DFT results

PBEsol predicts that ordered SrSe0.2S0.6Te0.2 (#8) has a softest optical mode frequency at q = 0 (negative if unstable) of 64.14 cm^-1, a direction-averaged optical dielectric constant of 5.270 and a zero-frequency electronic refractive index (directional average) of 2.296.
r²SCAN gives BaCaSn3 (#63) a volume-normalised absorption cross-section of a small spherical particle in water over 400–700 nm of 14 μm²/μm³ and a volume-normalised absorption cross-section of a small spherical particle in water over 700–1350 nm of 7.5 μm²/μm³.
r²SCAN predicts that Sc5Pd4Si6 (#71) (remark: without LO-TO splitting) has a top zone-centre optical mode of 466 cm^-1.
r²SCAN gives a (001)-oriented MgTaN2 surface (#141) (MgTaN2 termination above MgTaN2) a direction-averaged surface stress (tensile positive) of 3.4 N/m.
r2SCAN shifted to the HSE06 gap gives Gd5Y3O12 (#24) a direct-transition absorption onset at α = 1 × 10⁴ cm⁻¹ of 5.38 eV, a calculated absorption edge offset above E_g of 0.08 eV, a direct-transition absorption onset at α = 10 × 10⁴ cm⁻¹ of 6.12 eV, a direct optical absorption coefficient α at λ = 589 nm of 0.00 per μm and a η_max of an ideal 0.5 μm thick solar cell (direct transitions only) of 0.0 %.
r2SCAN+U gives NaCoPaO4 (#74) an energy above the hull (EAH) of 95 meV per atom, a D_calc of 6.33 g/cm³ and a ΔE_f with SOC of -2.705 eV/atom.
evGW0@PBEsol predicts that zinc indium selenide (#111) (+1% isotropic strain within the (001) plane) has a calculated minimum direct energy gap of 1.746 eV. In experiments on unstrained ZnIn2Se4 (alloy, I-42m), the smallest direct gap is 1.82 eV.
PBEsol predicts that ordered Ba0.5Sr0.5NiSi (#99) has a softest optical mode frequency at q = 0 (negative if unstable) of 70.70 cm^-1, a ρ_ph(300 K) in the ab plane of 26.60 uOhm cm, a c-axis electron-phonon resistivity at room temperature of 59.28 uOhm cm, an electron-phonon interaction constant lambda of 0.375 and an electronic mean free path at room temperature of 5.536 nm.
r²SCAN gives CaAuAl4 (#63) a real relative permittivity (n² − k²) at 633 nm of -1.6 and an ε″(633 nm) of 29.
r²SCAN predicts that Au5AlSn (#15) has an average QTAIM atomic volume of Au of 22.3 Å3, an average QTAIM atomic volume of Al of 7.0 Å3 and an average QTAIM atomic volume of Sn of 19.1 Å3.
r²SCAN gives potassium yttrium tetrafluoride (#144) a volume per atom of 16.1 Å³ per atom.
r²SCAN predicts that Te (P3121) (remark: without LO-TO splitting) has a top zone-centre optical mode of 142 cm^-1. Experimentally, it has a highest zone-centre phonon of 142 cm⁻¹ (crystalline tellurium, Raman scattering).
r2SCAN + SOC predicts that Rb4VTe4 (#137) has a m_L(V) with spins along the c direction of -0.039 μ_B, a m_L(Te) with spins along the c direction of 0.004 μ_B, an orbital contribution to the V magnetic moment with spins oriented along the a axis of -0.020 μ_B and an orbital contribution to the Te magnetic moment with spins oriented along the a axis of 0.005 μ_B.
r2SCAN+rVV10 predicts that ordered CdTe0.75Se0.25 (#25) has an energy above the hull (EAH) of 8 meV per atom, a cohesive energy of the solid of 2.50 eV/atom, a D_calc of 5.74 g/cm³ and a ΔE_f with SOC of -0.555 eV/atom.
PBEsol gives a (20-23)-oriented W2Co3Si Laves phase surface (spin polarization neglected) a surface formation energy of 3.41 J m-2.
PET-OMat-S (machine-learned potential) predicts that TaAu6Ni (#123) has a polycrystalline shear modulus in the Voigt-Reuss-Hill approximation of 13.30 GPa, a VRH-averaged elastic modulus E of 38.75 GPa, an elastic stiffness constant C11 of 155.5 GPa, an elastic stiffness constant C12 of 140.4 GPa, an elastic stiffness constant C13 of 147.3 GPa and an elastic stiffness constant C33 of 155.9 GPa.